Calculated properties

We ran r²SCAN on CrFe4Co (space group P4/mmm) and found that its cell volume per atom is 11.7 Å³/atom.
We ran r²SCAN on Sc3Pt2CuIn3 (space group P-62m) and found that its cell volume per atom is 18.8 Å³/atom.
We ran r²SCAN on K2ReCl2F4 (space group Pnma) and found that its cell volume per atom is 21.6 Å³/atom.
When Np2H2BrCl3 (space group Pm) is calculated with r²SCAN+rVV10, the cell volume per atom is 21.8 Å³/atom.
We ran GGA-PBEsol on V6RhGa (space group Pm-3) and found that its cell volume per atom is 13.2 Å³/atom.
When V3MoO6 (space group R3) is calculated with r²SCANh, the cell volume per atom is 10.4 Å³/atom.
When PbHgSSe (space group P6_3mc) (at 1 gigapascals) is calculated with r²SCAN+rVV10+SOC, the cell volume per atom is 27.6 Å³/atom.
Experimentally, Cu2ZnGeSe4 (I-42m) has a volume of 21.73 Å³/atom (diffraction). We ran r²SCAN on stannite Cu2ZnGeSe4 (space group I-42m) and found that its cell volume per atom is 21.8 Å³/atom.
When Tm2Mn12P7 (space group P-6) is calculated with r²SCAN, the cell volume per atom is 13.8 Å³/atom.
We ran r²SCAN on NaAlSi3As2 (space group R3m) and found that its cell volume per atom is 22.9 Å³/atom.
As measured, NaYTe4O10 (P42/nbc) has a volume of 16.82 Å³/atom (298 K, diffraction). When NaYTe4O10 (space group P4_2/nbc) is calculated with BEEF-vdW, the cell volume per atom is 17.8 Å³/atom.
When Mg2Al3Sn (space group R-3m) is calculated with r²SCAN, the cell volume per atom is 20.5 Å³/atom.
When BaCa2Cu2Ga2 (space group R-3m) is calculated with optPBE-vdW, the cell volume per atom is 27.0 Å³/atom.
We ran MACE-MPA-0 (machine-learned potential) on MgHf2O5 (space group Cmcm) and found that its cell volume per atom is 13.6 Å³/atom.
We ran r²SCAN+D3(BJ) on ordered ZrS1.5Se0.5 (space group Fmm2) (at 16 gigapascals) and found that its cell volume per atom is 16.6 Å³/atom.
When CrHf3N5 (space group P-1) is calculated with r²SCAN, the cell volume per atom is 12.2 Å³/atom.